Computed values

Formula	Space group	observed	Theory	Result
Nb2VS4	C2/m	-	DFT (r2SCAN)	largest spin moment within a sphere 1.94 μB
CoIn2Se4	I-4	-	r2SCAN+rVV10	largest spin moment within a sphere 2.35 μB
AgMnZrS4	Imma	-	DFT (r2SCAN)	largest spin moment within a sphere 3.73 μB; mean spin splitting in the top 1 eV of filled states 0.061 eV; mean spin splitting in the bottom 1 eV of empty states 0.11 eV; best other order less best altermagnet 16 meV per magnetic atom
Fr2RbPdF6	I4/mmm	-	DFT (r2SCAN)	largest spin moment within a sphere 0.61 μB
GdZnSn2	P4/nmm	-	DFT (r2SCAN)	largest spin moment within a sphere 7.16 μB
orthorhombic perovskite GdRuO3	-	-	DFT (r2SCAN)	largest spin moment within a sphere 6.84 μB; mean spin splitting in the top 1 eV of filled states 0.016 eV; mean spin splitting in the bottom 1 eV of empty states 0.006 eV
BiCrO3	P21/c	BiCrO3 (monoclinic distorted perovskite, C2/c): ordered moment 2.55 μB (powder, for Cr, neutron diffraction)	r2SCAN+U	largest spin moment within a sphere 2.36 μB; best other order less best altermagnet -27 meV per magnetic atom
V4CoGaC2	P-6m2	-	DFT (r2SCAN)	largest spin moment within a sphere 1.58 μB
SrCoTeO5	C2/c	-	r2SCAN+U	largest spin moment within a sphere 2.49 μB
V5Ga4	P63/mcm	-	DFT (r2SCAN)	largest spin moment within a sphere 1.36 μB; mean spin splitting in the top 1 eV of filled states 0.037 eV; mean spin splitting in the bottom 1 eV of empty states 0.029 eV; largest spin polarisation of a current 0.0 %; best other order less best altermagnet -6.1 meV per magnetic atom
MgMnSc4S8	R3m	-	DFT (r2SCAN)	largest spin moment within a sphere 4.33 μB
Cr(SO4)F	P-1	-	r2SCAN+U	largest spin moment within a sphere 2.40 μB
Bi2CuF11	P-1	-	r2SCAN+U	largest spin moment within a sphere 0.78 μB
Na4Rh3VS8	R-3m	-	DFT (r2SCAN)	largest spin moment within a sphere 1.72 μB
SrCr10O15	Cmce	-	r2SCAN+U	largest spin moment within a sphere 2.76 μB; best other order less best altermagnet -6.8 meV per magnetic atom
Li2AgP2O7	C2/c	-	DFT (r2SCAN)	largest spin moment within a sphere 0.49 μB; mean spin splitting in the top 1 eV of filled states 0.013 eV; mean spin splitting in the bottom 1 eV of empty states 0.012 eV; best other order less best altermagnet -0.2 meV per magnetic atom